Calculated properties

Ca3Ga2Ge2 (C2/m) / r2SCAN / V/N 24.1 Å3/atom
orthorhombic UIr (Cmcm) / r2SCAN / V/N 21.2 Å3/atom [experimental value: UIr (P21): volume = 20.57 Å³/atom (diffraction)]
Cu3Au-type Pt3Cd / vdW-DF2 / V/N 18.4 Å3/atom
rhombohedral Ti42ON28 (R-3), treated as non-magnetic / r2SCAN / V/N 11.0 Å3/atom
orthorhombic Li5CrBr2Cl6 (Cmmm) / r²SCAN+U / V/N 20.1 Å3/atom
rhombohedral Cs2YMn3Cl12 (R-3m) / r²SCAN+U+rVV10 / V/N 30.5 Å3/atom
wolframite-type MgMoO4 (P2/c) / r²SCANh / V/N 10.8 Å3/atom [experimental value: MgMoO4 (C2/m): volume = 13.23 Å³/atom (293 K, diffraction)]
trigonal KAg3CdC6N6 (P312), biaxial ε∥ = +0.5%, (0001) plane / r2SCAN / V/N 19.9 Å3/atom